Calculated properties

C₂H₅SCl in P2₁ by r²SCAN+D4 => magnetic moment 0.00 μB/atom
TlCaCl₃ (thallium calcium chloride) in Pm-3m by DFT-HSE06 => calculated band gap 5.18 eV
Hg₃Te₂Br₂ in I2₁3 by DFT-HSE06 => calculated least direct gap 2.66 eV, calculated band gap with spin-orbit coupling 2.47 eV [experiment: band gap 2.7 eV (cubic)]
Ag₄CoScO₄ in P2/m by DFT-r2SCAN => magnetic moment 0.00 μB/atom
Pd₂Cu₃Cd₄In in P4/mmm by a learned potential, quasi-harmonic to first order, on a structure that the potential relaxed and DFT didn't => mean linear thermal expansion at 300 K by a learned potential 17.8 10⁻⁶/K, mean Grüneisen parameter at 300 K by a learned potential 2.34, thermal pressure coefficient at 300 K by a learned potential 5.84 MPa/K, thermal expansion along a at 300 K by a learned potential 17.4 10⁻⁶/K, thermal expansion along b at 300 K by a learned potential 17.4 10⁻⁶/K, thermal expansion along c at 300 K by a learned potential 18.6 10⁻⁶/K
B2CTe, sheet, two layers, turned 180°, B over Te by rev-vdW-DF2 (remark: doubtful) => work function 3.28 eV
Zn2SiO4 in R-3 by DFT-HSE06 => calculated band gap 4.84 eV [experiment: band gap 5.4 eV (willemite)]
La₄BiO₄I in P4/mmm by r²SCAN+rVV10 => volume 23.0 Å³/atom
OsPb2H6 in Fm-3m by r²SCAN+rVV10 => magnetic moment 0.00 μB/atom
Na₄CoS₄ in P-42₁c by DFT-r2SCAN => largest atomic moment 2.73 μB, magnetisation 0.00 T, lead of parallel spins over the best other order -26 meV per magnetic atom
hexagonal tungsten monocarbide, uniaxially strained by -1.2% along [0001] by DFT-PBEsol => lattice constant a 2.905 Å, lattice constant c 2.793 Å, density 15.93 g/cm³, mean distance to the nearest neighbour 2.183 Å, shortest distance from C to its first shell of neighbours 2.183 Å, longest distance from C to its first shell of neighbours 2.183 Å [experiment: unstrained WC (P-6m2): a = 2.906, c = 2.836 Å (298 K, grains in Co-bonded hard alloy, nitrided, X-ray diffraction); unstrained WC (hexagonal, P-6m2): density 15630 kg/m³]
hexagonal lanthanum oxysulphide, +2.4% (0001) biaxial strain by DFT (LDA) => hole mass (harmonic mean over directions) 1.836 m_e
Zr₃Nb₂Si₃B in P6₃/mcm by DFT-r2SCAN => density 6.28 g/cm³, cohesive energy 6.46 eV/atom, states at Fermi level 0.292 per eV per atom
cubic mercury(II) fluoride by DFT-HSE06 => volume 14.4 Å³/atom [experiment: volume 14.17 Å³/atom (diffraction)]
Cu₂Se (cuprous selenide) in Cmcm by DFT-r2SCAN => magnetic moment 0.00 μB/atom
In₂GaAlO₆ in P-6m2, +2% (11-20) biaxial strain by DFT-PBEsol => static dielectric constant 12.2